Calculated properties

Within vdW-DF-C09, Ir2Cd3 [P-3m1] is found to have a N(E) within ~0.2 eV of EF of 0.631 states/eV per atom. Within r2SCAN, with independent particles, Nd2Ni2Cl [P63/mmc] is found to have a k (film, λ = 248 nm) of 1.55 and a 248 nm refractive index (RI) of the film of 1.35. Within r2SCAN+U, LiPbWF8 [I-4] is found to have a Curie–Weiss θ of -0.090 K. Al2VO5 [Pnnm] was studied in DFT-r2SCAN, where its volumetric mass density equals 3.34 g cm⁻³, its energy relative to competing phases equals 102 meV atom⁻¹ and its cohesion energy equals 6.20 eV per atom. NiPtZnAl [P4mm] was studied in DFT-r2SCAN, where its mean Bader atomic volume of nickel equals 15.2 Å³, its mean Bader atomic volume of platinum equals 20.5 Å³, its mean Bader atomic volume of zinc equals 11.1 Å³ and its mean Bader atomic volume of aluminum equals 5.0 Å³. ZrPtZn2 [Cmcm] was studied in DFT-HSE06 (remark: doubtful: it includes the strain energy of another functional's geometry), where its formation energy per atom equals -0.72 eV per atom. Within DFT-r2SCAN, Ti2CrCoIr2Ga2 [P-4m2] is found to have an imaginary part of the interband dielectric function at 3 eV of 27 and an imaginary part of the interband dielectric function at 5 eV of 13. Within r2SCAN+U, CaLaFeTiO6 [Pc] is found to have a magnetization M of 0.00 μB per atom. Within DFT-r2SCAN, Rb2LiCuH4 [Fddd] is found to have an EFG Vzz (Rb) of -4.83 ×10²¹ V/m², an EFG asymmetry (Rb) of 0.90, a size of the Rb NMR quadrupolar coupling CQ of 15.6 MHz, a highest zero-field quadrupole resonance frequency of the Rb nuclei of 8.79 MHz, an EFG Vzz (Li) of -0.26 ×10²¹ V/m² and an EFG asymmetry (Li) of 0.07. Within DFT-r2SCAN, Ca3Pd7As4 [C2/m] is found to have a N(EF) of 0.45 per eV per atom. Ag2InGaGeO6 [C2] was studied in DD-RSH-CAM, where its calculated Eg^dir equals 3.403 eV and its median energy of optical transitions equals 10.70 eV. Within DFT-r2SCAN, Hf2NiAs2 [P6_3/mmc] is found to have a N(EF) with SOC of 0.11 per eV per atom. In the lab, Y3Fe5O12 (Ia-3d) shows a formation enthalpy of -4980 kJ/mol (cubic garnet, powder, 298 K, oxide melt drop solution calorimetry). Within BEEF-vdW, YIG [Ia-3d] is found to have a formation energy per atom of -2.24 eV per atom. Within DFT-r2SCAN, NaSr2AcTe2Se2 [P2/m] (uniaxial [010] strain of +1%) is found to have a total (electronic + ionic) dielectric constant of 13.9. Ag2GeSeS2 [Cmc21] was studied in DFT-HSE06, where its calculated VBM–CBM gap equals 1.47 eV. Within DFT-r2SCAN, RbNaMgBr2Cl2 [P21/c] is found to have a shear modulus G of 12 GPa and an E of 31 GPa.